Sc2Pd2Sn in R-3m, No. 166; DFT-r2SCAN; calculated Eg: 0.00 eV
ZrPd15Sn4 in P4/mmm, No. 123; DFT-r2SCAN; EFG Vzz (Zr): 0.88 ×10²¹ V/m²; Zr-site field-gradient asymmetry parameter: 0.00; magnitude of CQ(Zr): 3.74 MHz; highest NQR transition frequency for Zr: 1.12 MHz
Sr2ZnRhO6 in P21/c, No. 14; DFT-r2SCAN (remark: without LO-TO splitting); maximum zone-center phonon frequency (no LO-TO splitting): 696 cm-1
Pr11Ni4In9 in Cmmm, (010) surface, ending in 2 In over 2 Pr; DFT-r2SCAN; specific surface energy: 1.12 J m-2
β-cristobalite SiO2 in I-42d, +2% uniaxial strain along [100]; DFT-PBEsol; volume per atom: 15.7 Å³ per atom; vs experiment: unstrained SiO2 (P3221): volume 12.56 Å³/atom (diffraction)
ZnSc3N2 in P63/mmc, No. 194; DFT-r2SCAN; saturation magnetisation μ_0M_s: 0.025 T; electron spin polarisation at εF: -27 %
Ba6Ge2O in P21/c; DFT-r2SCAN; band-gap shift per unit pressure: -45.8 meV/GPa; calculated V(dE_g/dV): 1.01 eV; calculated rate of change of the minimum vertical gap with the natural logarithm of volume: 1.01 eV; B: 22.2 GPa
Ti2NbZn3 in P4/mmm, No. 123; DFT-r2SCAN; average partial charge on titanium by Bader partitioning: 1.02 e; average partial charge on niobium by Bader partitioning: 0.58 e; average partial charge on zinc by Bader partitioning: -0.87 e
Sr2RuPdN in P4/mmm; DFT-r2SCAN (remark: elastically unstable); ρ: 6.14 g/cm3
Ba2ZnTeO6 in Fm-3m; DFT-PBEsol; shear modulus μ: 61 GPa; Young's modulus (Y): 158 GPa
HfPdSn in P63mc, No. 186, neutral Sn antisite on the Hf site, simulation box of 36 atoms; DFT-r2SCAN; electronic density of states near the Fermi level (within about 0.4 eV): 0.261 states/eV per atom
amorphous Si63Mg37 oxide; r2SCAN with HSE06's shift (remark: a learned potential made the glass); calculated optical band gap Eg from the Tauc plot: 6.146 eV; optical constant n at 633 nm: 1.555
Sc6IrBi2 in P-62m, No. 189; DFT-r2SCAN; Bi-site field-gradient asymmetry parameter: 0.00
C12H19NNiSi in P-1, No. 2; r2SCAN+rVV10; magnitude of CQ(Ni): 37.5 MHz; highest NQR transition frequency for Ni: 18.9 MHz; EFG Vzz (Si): 1.44 ×10²¹ V/m²; Si-site field-gradient asymmetry parameter: 0.07
NiCr2Ti3(PO4)6 in P1; r2SCAN+U; C24: -7.0 GPa; C25: 1.2 GPa; C26: 15.0 GPa; C34: -6.6 GPa; C35: 17.0 GPa; C36: 2.0 GPa
La5Pb3As in P63/mcm, No. 193; DFT-r2SCAN; volume per atom: 33.4 Å³ per atom
Sr2HfTiO6 in Fm-3m; DFT-r2SCAN (remark: has imaginary modes); frequency of the most unstable phonon mode: -132 cm-1; highest lattice vibrational frequency: 861 cm-1
HoB6O9(OH)3 in R3c; r2SCAN shifted to the HSE06 gap; n(E ⊥ c) at 589 nm: 1.59; refractive index along the c axis at 589 nm: 1.62
Ca5Cu2Cd in Fmmm, No. 69, substitutional Al on the Cd site, 1-in-4 replacement; PET-MAD-S 1.6 (machine-learned potential); energy of substitution: 0.28 eV
Sc6Ga2N in Fm-3m, No. 225, substitutional Hg on the Ga site, 1-in-8 replacement; r2SCAN+SOC; electronic density of states near the Fermi level (within about 0.4 eV): 0.835 states/eV per atom
Y2PtSe in Cmcm, No. 63; DFT-r2SCAN; volume per atom: 23.4 Å³ per atom
MnO2 in R-3m; DFT-HSE06; calculated Eg: 3.41 eV; vs experiment: MnO2 (pyrolusite, P42/mnm): band gap 0.25 eV
La2NiRuO6 in R-3, No. 148; r2SCAN+U; electron band mass: 2.00 m0
LaPS4 in I41/acd, interstitial Li, in the growth that favours it most; r2SCAN+rVV10 with HSE06 band edges (remark: further charges may be stable); energy of formation for net charge +1 with the electron chemical potential at the VBM: -1.51 eV